When Cr₂VO₅ (P2/c) is calculated with r2SCAN+U, the volume is 10.0 Å³/atom. When tungsten pentachloride (WCl₅) (C2/m) is calculated with r2SCAN+U+rVV10, the volume is 25.4 Å³/atom. When ZrMo₂Fe₉ (R-3m) is calculated with DFT-r2SCAN, the volume is 13.3 Å³/atom. We ran DFT-PBEsol on Fr₂AuScBr₂Cl₄ (I4/mmm) and found that its volume is 31.5 Å³/atom. When Pr₅Si₄ (P4₁2₁2) is calculated with DFT-PBEsol, the volume is 25.9 Å³/atom. As measured, it has a volume of 25.97 Å³/atom (diffraction). We ran DFT-r2SCAN on PZO (PbZrO₃) (P4mm) and found that its volume is 14.6 Å³/atom. Experiment gives PbZrO3 (Pbam) a volume of 14.27 Å³/atom (100 K, diffraction). When Th₂Cd₃Pb₃ (Pmmm) is calculated with DFT-r2SCAN, the volume is 27.2 Å³/atom. We ran DFT-r2SCAN on Zr2Nb2C3 (C2/m) and found that its volume is 13.8 Å³/atom. We ran DFT-r2SCAN on strontium azide (Sr(N₃)₂) (Fddd) and found that its volume is 14.9 Å³/atom. We ran r2SCAN+rVV10 on C10H9BrO3 (P21) and found that its volume is 10.4 Å³/atom. As measured, C10H9BrO3 (P21) has a volume of 10.93 Å³/atom (173 K, diffraction). When LaCeO2Te (I4mm) is calculated with DFT-r2SCAN, the volume is 22.0 Å³/atom. We ran DFT-r2SCAN on Sc₅As₂Te₂ (Cmce) and found that its volume is 21.9 Å³/atom. When KLiPt3Zn2Al3 (P4/nmm) is calculated with r2SCAN+rVV10, the volume is 17.9 Å³/atom. When Zn₅Ir₆Al (Immm) is calculated with SevenNet-0 (machine-learned potential), the volume is 14.0 Å³/atom. When La3IrGa3Ge2 (P-62m) is calculated with DFT-r2SCAN, the volume is 22.4 Å³/atom. When CaMgSe₂ (R3m) is calculated with PET-MAD-S 1.6 (machine-learned potential), the volume is 23.4 Å³/atom. We ran B3LYP on Cs2TlAgBr6 (Fm-3m) and found that its volume is 37.8 Å³/atom. When wolframite-type magnesium tungstate (-1% biaxial strain parallel to (001)) is calculated with SCAN+rVV10, the volume is 10.6 Å³/atom. In experiments on unstrained MgWO4 (P2/c), the volume is 11.00 Å³/atom (diffraction). When BaMgZn₂ (Pnma) is calculated with DFT-r2SCAN, the volume is 26.9 Å³/atom. We ran PET-OMat-S (machine-learned potential) on MnCuCo4Sn2 (P4/mmm) (-0.75% biaxial strain in the (001) plane) and found that its volume is 13.3 Å³/atom. We ran DFT-r2SCAN on Cu3WAsSe3 (R3m) and found that its volume is 21.9 Å³/atom. When Sr₈P₅Br (I-4) is calculated with r2SCAN+rVV10, the volume is 28.5 Å³/atom. We ran DFT-r2SCAN on KSrSb (P63/mmc) and found that its volume is 35.4 Å³/atom. We ran PBEsol+D3(BJ) on GaAlPAs (P3m1) and found that its volume is 21.2 Å³/atom. When La₄Cu (I4/m) is calculated with DFT-r2SCAN, the volume is 32.7 Å³/atom. When MgRh3Ga2 (P6/mmm) is calculated with DFT-r2SCAN, the volume is 16.5 Å³/atom. When RbCoAsF₆ (P1) is calculated with r2SCAN+U, the volume is 17.7 Å³/atom. When YRuCoB₂ (I-4m2) is calculated with SevenNet-l3i5 (machine-learned potential), the volume is 13.0 Å³/atom. We ran DFT-r2SCAN on Zr2RuAl3 (P63/mmc) and found that its volume is 17.1 Å³/atom. When La2Ni2Au (Cmmm) is calculated with DFT-r2SCAN, the volume is 21.4 Å³/atom. When CaLaZn₂As₂ (P-3m1) is calculated with DFT-PBEsol, the volume is 21.6 Å³/atom. When cadmium oxide (CdO) (R3m) is calculated with DFT-PBEsol, the volume is 16.3 Å³/atom. Experimentally, CdO (Fm-3m) has a volume of 12.95 Å³/atom (diffraction).